Simulation summary

Within DFT (PBEsol), Pt₃Pd₂Co₃ (P3m1) is found to have a mean density of states in a window of roughly ±0.2 eV centred on E_F of 1.052 states/eV per atom, a spin polarization P close to the Fermi level of -59.15 %, a highest spin magnetic moment among all atomic sites of 1.969 Bohr magnetons, a magneto-crystalline anisotropy energy per atom (positive values indicate an easy axis) of 0.639 meV atom⁻¹, a magnetocrystalline anisotropy constant K (K > 0 for an easy axis) of 7.596 MJ/m³ and a M_orb for the most magnetic atomic species of 0.079 Bohr magnetons.

PtPd₃Nb₄Ge₄ (Pm) was studied in DFT (r2SCAN), where its formation energy from the elements equals -0.54 eV atom⁻¹.

PbZrY (P4/nmm) was studied in DFT (r2SCAN), where its average volume per atom equals 26.9 Å^3/atom.

Within DFT (r2SCAN), Zn₃Mg₂Sr (Cmcm) is found to have an imaginary part of the interband dielectric function at 3 eV of 7.3 and an imaginary part of the interband dielectric function at 5 eV of 2.8.

melt-quenched amorphous Si₁₇.₁Mg₈.₂Al₆.₃Zr₅.₆O₆₂.₉ was studied in r²SCAN+rVV10 (remark: a learned potential made the glass), where its electronic contribution to the dielectric constant equals 2.77 and its static relative permittivity equals 8.08.

Within DFT (r2SCAN), BaPtAl4Ge2 (R-3m) is found to have a Pt–Al nearest-neighbor distance of 2.55 Å, an Al–Ge nearest-neighbor distance of 2.58 Å and a Ba–Ge nearest-neighbor distance of 3.32 Å.

Within DFT (r2SCAN), Ga₃Co₂Fe (P4/mmm) (remark: doubtful: it relaxed to a cell whose proportions differ from the given one's by over 8%) is found to have an incompressibility of 126 GPa.

Within r²SCAN+rVV10, RbCsGeTeS₂ (C2/m) is found to have a CBM effective mass of 1.50 m_e.

Within DFT (r2SCAN), cupric molybdate (P1̄) is found to have a ratio of bulk modulus to shear modulus of 2.38, a v_l of 5.07 km/s, a speed of sound (transverse waves) of 2.63 km/s, an average acoustic velocity of 2.94 km/s, a Θ_D of 375 K and a κ_ph,min of 1.1 W m-1 K-1.

Within r²SCAN+rVV10, gallium monoselenide (P6̄m2) is found to have an incompressibility of 32 GPa. In experiments on it, the bulk modulus is 35.5 GPa (synchrotron X-ray diffraction in a diamond anvil cell).

Gd₅Po₂O₁₀Cl₃ (C2/m) was studied in DFT (r2SCAN), where its abs(m_spin) on Gd (SOC) equals 6.81 Bohr magnetons.

Within r²SCAN+rVV10, NaCsAsCl₆ (P312) is found to have a theoretical E_gap of 0.47 eV.